We ran HSEsol on Nb2CaO6 (C2/m) (+1% biaxial strain parallel to (001)) and found that its volume is 14 Å³ per atom. In the lab, unstrained Nb2CaO6 (Pbcn) shows a volume of 12.41 Å³/atom (diffraction).

We ran r²SCAN on Sn7Si (I-42m) and found that its volume is 26 Å³ per atom.

When Zn3CdSe4 (P-43m) is calculated with HSE06, the volume is 25 Å³ per atom.

We ran r²SCAN on Co4SnS8 (F-43m) and found that its volume is 18 Å³ per atom.

We ran r²SCAN+rVV10 on Sr2InBiN (P4/mmm) and found that its volume is 26 Å³ per atom.

When In4Pd2Ho5 (Pbam) is calculated with r²SCAN, the volume is 24 Å³ per atom.

When Ga4InBP6 (Cm) is calculated with HSE06, the volume is 20 Å³ per atom.

When CdO (P4_2/mnm) is calculated with PET-OMAD-S (machine-learned potential), the volume is 17 Å³ per atom. Experiment gives CdO (Fm-3m) a volume of 12.94 Å³/atom (diffraction).

We ran r²SCAN on Nb2CrCaN4 (Cmcm) and found that its volume is 11 Å³ per atom.

We ran r²SCAN+rVV10 on 12R-PbI2 and found that its volume is 43 Å³ per atom. Experimentally, PbI2 (R-3m) has a volume of 41.84 Å³/atom (diffraction).

We ran r²SCAN on Cu2Pd5La5 (C2/m) and found that its volume is 24 Å³ per atom.

We ran r²SCAN on Sn2PtOsNb2 (I-42d) and found that its volume is 20 Å³ per atom.